First-principles data

compound, symmetry, system, functional, remark, volume [Å³/atom], experiment
Sn3Si2, R-3m, at 0.5 GPa, DFT-r2SCAN, -, 28, -
AsSe, C2/m, -, r2SCAN+rVV10, -, 27, AsSe (P21/c): volume 26.65 Å³/atom (diffraction)
TaMoW2, "P2/m, #10", -, SG4, -, 16, -
RhPd2Sn4, "C2/m, #12", -, DFT-r2SCAN, -, 21, -
SrNi, "P63/mmc, #194", -, r2SCAN+rVV10, -, 28, -
FePt3, "P4/mmm, #123", -, rSCAN, not the ground state, 15, FePt3 (Pm-3m): volume 14.42 Å³/atom (diffraction)
B2 MgLa, Pm-3m, -, DFT-HSE06, -, 32, volume 31.05 Å³/atom (diffraction)
Sc6Nb21C26, "Fm-3m, #225", -, DFT-r2SCAN, -, 12, -